Calculated properties

DFT-r2SCAN predicts that RhSc2Y (space group Pnma, No. 62) has a calculated E_gap of 0.00 eV.

DFT-PBEsol predicts that NiTi2 (space group I4/mcm, No. 140) has a density of electronic states g(E) within roughly 0.4 eV on either side of the Fermi level of 1.507 states/eV per atom.

DFT-PBEsol gives CdRhHf4 (space group P4/mmm, No. 123) a lowest zone-center optical phonon frequency (negative if imaginary) of 59.67 1/cm, a phonon-induced electrical resistivity parallel to the basal plane at 300 K of 27.28 μΩ-cm, a phonon-induced electrical resistivity in the c direction at 300 K of 73.35 μΩ-cm, a λep of 0.407 and an electron mean free path at 300 K of 5.433 nm.

DFT-r2SCAN gives hexagonal perovskite Ta4Ba5O15 (uniaxially strained by -1.6% along [1-100]) a V/N of 14.3 Å³/atom. As measured, unstrained Ta4Ba5O15 (P-3m1) has a volume of 14.23 Å³/atom (diffraction).

HSE06+D3 predicts that a sheet of BiSeBr (space group P63mc) (2 layers) has an energy of cleavage of 0.19 J m-2.

DFT-r2SCAN predicts that lanthanum zinc pentaborate (space group P2_1/c, No. 14) has a bulk modulus B of 160 GPa.

DFT-PBEsol predicts that SnPt2AgSr (space group I-4m2, No. 119) has a bulk resistivity × MFP, basal plane of 13.67 10⁻¹⁶ Ω m², a ρλ along the c-axis of 14.67 10⁻¹⁶ Ω m², a Poisson's ratio (Hill) of 0.396, a polycrystalline longitudinal sound velocity of 3.459 km/s, a transverse elastic wave velocity in the polycrystal of 1.436 km/s and an elastic Debye temperature θD of 173.6 K.

DFT-r2SCAN gives Sn6Pd4Ca (space group I-42m, No. 121) a density of states at the Fermi level with spin-orbit coupling of 0.53 per eV per atom.

DFT-r2SCAN predicts that Np3MnLi3Se8 (space group R-3m, No. 166) has a formation energy per atom of -1.52 eV/atom.

r²SCAN+rVV10 gives TmDy2Cs3Se6 (space group C2/m, No. 12) (remark: 4f levels left out) a calculated minimum direct band gap of 2.53 eV.

r²SCAN+rVV10 gives KCsAs2P (space group Fmmm, No. 69) a VB1–VB2 splitting of 0.62 eV.

DFT-r2SCAN gives Au4Ag4La3 (space group Immm, No. 71) an ε2^inter(0.5 eV) of 84, an ε2^inter(0.75 eV) of 54, an ε2^inter(1 eV) of 37, an ε2^inter(1.25 eV) of 26, an ε2^inter(1.5 eV) of 16 and an ε2^inter(2 eV) of 9.9.

G₀W₀@PBE gives Na2Zn3Se4O12 (space group C2/c, No. 15) (r2SCAN-optimized structure) a calculated minimum direct band gap of 6.14 eV.

DFT-r2SCAN predicts that PtPd2Ca3 (space group Cmmm, No. 65) has a plasma frequency ωp of 3.61 eV, a Fermi velocity vF (rms) of 6.05 ×10⁵ m/s, a product of resistivity and mean free path of 24.8 ×10⁻¹⁶ Ω m², a plasma frequency along the direction where it is lowest of 3.58 eV, an ωp,max of 3.65 eV and a resistivity–mean free path product along the best axis of 22.6 ×10⁻¹⁶ Ω m².

DFT-r2SCAN predicts that CrTa12 (space group R-3m, No. 166) has an unscreened Drude plasma frequency ħω_p of 2.44 eV, a smallest eigenvalue of the unscreened plasma frequency tensor of 2.17 eV, a lowest plasmon frequency of 21.50 eV, a plasmonic quality factor −ε1/ε2 at 633 nm of 0.09, a total solar absorptance of an opaque surface of 39 % and a luminous transmittance of a 10 nm thick film of 15 %.

r²SCAN+rVV10 gives half-Heusler SnPtTi a density ρ of 10.23 g/cm3, an energy relative to the most stable decomposition products of -244 meV per atom and a cohesive energy of the solid of 5.77 eV/atom.

r²SCAN+U+rVV10 gives PdCo2Br6 (space group C2/c, No. 15) an electric field gradient (EFG) Vzz at cobalt nuclei of 2.50 ×10²¹ V/m², a Co quadrupolar asymmetry parameter ηQ of 0.61, a Co NQCC (absolute value) of 25.4 MHz and a maximum cobalt nuclear quadrupole resonance (NQR) frequency of 5.23 MHz.

HSE12s predicts that a (110)-oriented surface of Pt2YCa (space group Amm2, No. 38) (10.0 Å slab) has a WF of 3.19 eV.

r²SCAN with HSE06 band edges gives interstitial Ca in Ca3N2 (space group R-3c) (in the growth that favours it most) (remark: further charges may be stable) a formation energy in the +1 charge state with the Fermi level at the valence band maximum of 1.33 eV and a formation energy in the 0 charge state with the Fermi level at the valence band maximum of 3.02 eV.

HSE06 with spin–orbit coupling gives electrons in WO3 (space group Pnma) a maximum S²σ/τ at 300 K of 32 ×10¹⁰ W/(m K² s), a maximum S²σ/τ at 600 K of 73 ×10¹⁰ W/(m K² s) and a maximum S²σ/τ at 900 K of 110 ×10¹⁰ W/(m K² s).

r²SCAN+rVV10 predicts that non-crystalline silver-germanium-antimony-selenium (10 at.% Ag, 12 at.% Ge, 18 at.% Sb and 60 at.% Se) (remark: a learned potential made the glass) has a density ρ of 5.194 g/cm3, a Young's modulus of elasticity of 22.7 GPa, an average CN of 2.98, an average bond length d_avg of 2.571 Å and a formation energy of -0.165 eV/atom.

DFT-r2SCAN gives a (001)-oriented surface of NiCoGd3 (space group C2/m, No. 12) (top layer Gd, then Gd and Co) a perpendicular relaxation of the outermost gadolinium atoms away from the slab's central plane of -0.21 Å.

r²SCAN with spin–orbit coupling gives hole transport in BiLa3O7 (space group Cmcm, No. 63) a Seebeck coefficient S at T = 600 K and doping concentration 1e+18 cm⁻³ of 713 uV/K, a Seebeck coefficient S at T = 600 K and doping concentration 1e+19 cm⁻³ of 515 uV/K, a Seebeck coefficient S at T = 600 K and doping concentration 1e+20 cm⁻³ of 319 uV/K and a Seebeck coefficient S at T = 600 K and doping concentration 1e+21 cm⁻³ of 140 uV/K.

DFT-r2SCAN predicts that SnInPd2 (space group Pmmn, No. 59) has a density of states at the Fermi level with spin-orbit coupling of 0.46 per eV per atom.